Crystal, Space group, Functional, Result, measured
alpha-CuAgPO₄, -, r2SCAN, S_vib at 50 K 19.6 J/(mol K); S_vib at 100 K 53.2 J/(mol K); S_vib at 200 K 111.3 J/(mol K); S_vib at 298 K 156.8 J/(mol K); S_vib at 600 K 256.2 J/(mol K); S_vib at 1000 K 338.8 J/(mol K), -
strontium (Sr), Fm-3m, LDA, coefficient of linear expansion at 300 K averaged over the three principal axes 19.28 ppm/°C; macroscopic Grüneisen parameter at 300 K 0.971; heat capacity at constant pressure (300 K) 25.08 J/(mol K); entropy at 298.15 K 52.05 J/(mol K), "linear thermal expansion coefficient = 22.5 10⁻⁶/K (298 K, CRC Handbook value), Grüneisen parameter = 1, heat capacity = 26.8 J/(mol K) (fcc, 293 K), standard entropy = 55 J/(mol K) (298.15 K, evaluated compilation)"
CrAu4, I4/m, r2SCAN, S_vib at 50 K 40.5 J/(mol K); S_vib at 100 K 99.5 J/(mol K); S_vib at 200 K 177.0 J/(mol K); S_vib at 298 K 225.0 J/(mol K); S_vib at 600 K 311.0 J/(mol K); S_vib at 1000 K 374.5 J/(mol K), -
Ce-Zn compound CeZn, Pm-3m, r2SCAN, energy above the convex hull 25 meV atom⁻¹; cohesive energy (E_coh) 2.96 eV atom⁻¹; density of states at the Fermi level 1.50 per eV per atom; unenhanced Sommerfeld coefficient γ 7.10 mJ/(mol K²); volumetric mass density 6.85 g/cm3, "Sommerfeld coefficient = 19 mJ/(mol K²) (CsCl type, low-temperature value, magnetically ordered state)"
Sc-Hf-Zr compound ScHf₆Zr, Amm2, r2SCAN, energy above the convex hull 6 meV atom⁻¹; cohesive energy (E_coh) 5.99 eV atom⁻¹; density of states at the Fermi level 0.61 per eV per atom; unenhanced Sommerfeld coefficient γ 11.52 mJ/(mol K²); volumetric mass density 11.08 g/cm3; energy of formation including the spin-orbit interaction -0.005 eV atom⁻¹, -
Sr₄FeIrO₈ (strontium iron iridium oxide), Cmmm, r2SCAN+U, energy above the convex hull 0.0 meV atom⁻¹; density of states at the Fermi level 0.39 per eV per atom; unenhanced Sommerfeld coefficient γ 12.9 mJ/(mol K²); volumetric mass density 6.23 g/cm3, -
W-Ni-Pt compound WNi₄Pt₃, C2/m, r2SCAN, energy above the convex hull 44 meV atom⁻¹; cohesive energy (E_coh) 5.59 eV atom⁻¹; density of states at the Fermi level 0.74 per eV per atom; unenhanced Sommerfeld coefficient γ 13.92 mJ/(mol K²); volumetric mass density 16.1 g/cm3; energy of formation including the spin-orbit interaction -0.133 eV atom⁻¹, -
Ru₂NdCP, Cmcm, PBEsol+DMFT, electronic heat capacity coefficient 4.080 mJ/(mol K²), -